First-principles data

crystal, symmetry, system, functional, remark, result, lab value
Al2SSe2, "Cc, No. 9", -, r2SCAN+D3(BJ), -, cell volume per atom 24 Å3/atom, -
Rb3LiCe2O6, "C2/m, No. 12", -, r2SCAN with spin–orbit coupling, -, spin-orbit-induced spin splitting in the valence band 0.00 meV; coefficient α of the SOC-induced valence-band spin splitting 0.00 eV Å; conduction band spin-splitting energy 0.00 meV; linear spin-splitting coefficient of the conduction band 0.00 eV Å, -
"silicon-carbon-hydrogen glass (9 at.% Si, 54 at.% C and 37 at.% H, density 2.378 g/cm³)", -, -, r2SCAN+rVV10, a learned potential made the glass; the glass is under strong stress, "k_min(300 K) in the Cahill-Pohl model 2.0 W/(m·K); κ_min (Cahill-Pohl, high-T limit) 3.6 W/(m·K); vL 10.9 km s⁻¹; S-wave velocity 6.03 km s⁻¹", -
AgScSi2O6, "C2/c, No. 15", -, r2SCAN shifted to the HSE06 gap, -, long-wavelength index of refraction 1.78; ε∞ 3.17; refractive index n (λ = 589 nm) 1.80; Δn (long-wavelength limit) 0.030; 589 nm birefringence 0.032; Abbe value 53, -
FeV2O6, "C2/c, No. 15", -, r2SCAN+U shifted to the HSE06 gap, -, computed optical absorption onset relative to Eg 0.06 eV; photon energy hν at the 10 per micron onset of direct absorption 1.96 eV; direct absorption coefficient at 589 nm 10 per μm; photovoltaic efficiency limit of a 0.5 μm film from direct optical transitions 22.8 %, -
Mg3Rh3As, "R-3m, No. 166", -, HSE06, -, computed energy band gap 0.0 eV, -
Ca2Ag4Zn3In, "P-4m2, No. 115", -, r²SCAN, -, formation energy per atom -0.2 eV atom⁻¹, -
fergusonite LaNbO4, C2/c, -1% biaxial strain in the (010) plane, GGA-PBEsol, -, static εr 23, "unstrained LaNbO4 (C2/c): static permittivity = 19.3 (powder, microwave dielectric measurement)"
Hg2Be3S5, "R3m, No. 160", -, GGA-PBEsol, -, lowest optical phonon frequency at Γ (imaginary shown as negative) 25.07 cm⁻¹, -
Hg10GeTcSe4S8, P1, (010) surface, r2SCAN+rVV10, perhaps lowered by a distortion, surface formation energy 0.3 J/m², -
LiNi6O6F, "I4/mmm, No. 139", -, r2SCAN+U, -, magnetization M 0.0 μ_B/atom, -
YCo3C, "Pm-3m, No. 221", -, r2SCAN with spin–orbit coupling, -, orbital moment of Y for a-axis magnetisation -0.006 μ_B; orbital moment of Co for a-axis magnetisation 0.035 μ_B, -
Cu2SiSe3, "Cmc21, No. 36", absolute temperature 300 K, r²SCAN, -, median free path of the heat carriers 170 nm; median group speed of heat-conducting phonon modes 2.2 km s⁻¹; median relaxation time τ of the heat carriers 58 ps, -
Cs2ZrBr5I, "I4mm, No. 107", under biaxial strain of +1.6% in the (100) plane, GGA-PBEsol, without LO-TO splitting, ω_max(Γ) 226 cm⁻¹, -
Hf2Ga, "P63/mmc, No. 194", -, r²SCAN, -, principal EFG component Vzz at the Ga site 1.60 ×10²¹ V/m²; quadrupole asymmetry parameter for gallium 0.00; magnitude of the Ga quadrupole coupling constant 6.62 MHz; highest ν_NQR(Ga) 3.31 MHz, -
CuHg2AlS4, I-4, -, r²SCAN, -, cell volume per atom 22 Å3/atom, -
NaSi3BO8, "P-1, No. 2", -, r2SCAN+rVV10, -, effective isotropic shear modulus μ 51.1 GPa; effective isotropic Young modulus Y 126 GPa; Poisson's ratio (polycrystalline average) 0.235; elastic stiffness constant C11 231 GPa; elastic stiffness constant C12 14.4 GPa; elastic stiffness constant C13 52.7 GPa, -
Ir2S3, "Pbcn, No. 60", -, PET-OMAD-S+D3(BJ) (machine-learned potential), -, cell volume per atom 15 Å3/atom, -
LaAgMo2O8, "I-4, No. 82", -, r²SCAN, -, stiffness coefficient c11 127 GPa; stiffness coefficient c12 71.0 GPa; stiffness coefficient c13 56.9 GPa; stiffness coefficient c33 115 GPa; stiffness coefficient c44 22.9 GPa; stiffness coefficient c66 38.3 GPa, -
LuAu2, "I4/mmm, No. 139", -, r²SCAN, -, cell volume per atom 20 Å3/atom, -
BaMg2Ge2, "I4/mmm, No. 139", electron carriers, r2SCAN with spin–orbit coupling, "The undoped crystal's own electrons and holes change the coefficient by 10 μV/K or more up to 10²¹ per cm³ at 300 K, up to 10²¹ at 600 K and up to 10²¹ at 900 K, and the second set's often at heavier doping and lower temperature too. Those values hang on the overlap, and on giving electrons and holes the same relaxation time. r2SCAN can close a real gap. HSE06 gives these bands no gap", maximum PF/τ at 300 K 12 ×10¹⁰ W/(m K² s); maximum PF/τ at 600 K 37 ×10¹⁰ W/(m K² s); maximum PF/τ at 900 K 55 ×10¹⁰ W/(m K² s), -
CaSb2O4, C2/m, -, HISS, -, computed energy band gap 4.0 eV, -
SrAl2Sb2, "R-3m, No. 166", -, HSE06 with spin–orbit coupling, -, undoped conductivity σ along lattice vector a divided by scattering time τ at 300 K 0.0067 ×10¹⁸ per Ω m s; undoped conductivity σ along lattice vector a divided by scattering time τ at 600 K 0.29 ×10¹⁸ per Ω m s; undoped conductivity σ along lattice vector a divided by scattering time τ at 900 K 1.3 ×10¹⁸ per Ω m s; intrinsic σ/τ along c at 300 K 0.0094 ×10¹⁸ per Ω m s; intrinsic σ/τ along c at 600 K 0.39 ×10¹⁸ per Ω m s; intrinsic σ/τ along c at 900 K 1.6 ×10¹⁸ per Ω m s, -
ordered FeSe1.5S0.5, "Pm, No. 6", -, r²SCAN, signs depend on the cell's orientation, piezoelectric charge coefficient d31 0.1 pC/N; piezoelectric charge coefficient d32 -0.1 pC/N; piezoelectric charge coefficient d33 -0.2 pC/N; piezoelectric charge coefficient d35 -0.5 pC/N, -
Rb2EuI4, "Pbam, No. 55", -, HSE06, -, computed direct gap Eg^dir 3.42 eV; computed fundamental gap including spin–orbit effects 3.12 eV, -
SmCo2Si2, I4/mmm, -, r²SCAN, -, unscreened intraband plasma energy 4.07 eV; smallest principal value of unscreened ħω_p 3.40 eV; lowest plasmon energy 16.88 eV; plasmonic quality factor −ε1/ε2 at 633 nm 0.10; solar absorptance αs (opaque) 47 %; daylight transmittance of a 10 nm film 39 %, -
Ba0.5Hf0.27Ta0.23O1.62 glass, -, -, r2SCAN+rVV10, a learned potential made the glass; this method failed its lab check; its conductivities tend to be low, κAF at 600 K 0.551 W/(m·K), -
Ca2CuZn3, Fmmm, -, r²SCAN, -, principal EFG component Vzz at the Cu site 3.79 ×10²¹ V/m²; quadrupole asymmetry parameter for copper 0.01; magnitude of the Cu quadrupole coupling constant 20.2 MHz; highest ν_NQR(Cu) 10.1 MHz, -
BaAgScSe2S, "Cmcm, No. 63", electron carriers, r2SCAN with spin–orbit coupling, -, thermopower at 900 K for a doping level of 1e+18 cm⁻³ -656 μV/K; thermopower at 900 K for a doping level of 1e+19 cm⁻³ -462 μV/K; thermopower at 900 K for a doping level of 1e+20 cm⁻³ -270 μV/K; thermopower at 900 K for a doping level of 1e+21 cm⁻³ -109 μV/K, -
Sc3CrFe8, "R3m, No. 160", -, r²SCAN, -, formation energy per atom -0.1 eV atom⁻¹, -
ordered In0.6Al0.4N, "I-4m2, No. 119", -, LDA, -, cell volume per atom 13 Å3/atom, -
ordered CdTe0.2Se0.8, "P3m1, No. 156", -, perturbation theory (r2SCAN), -, high-frequency dielectric constant used as input to AMSET 6.7, -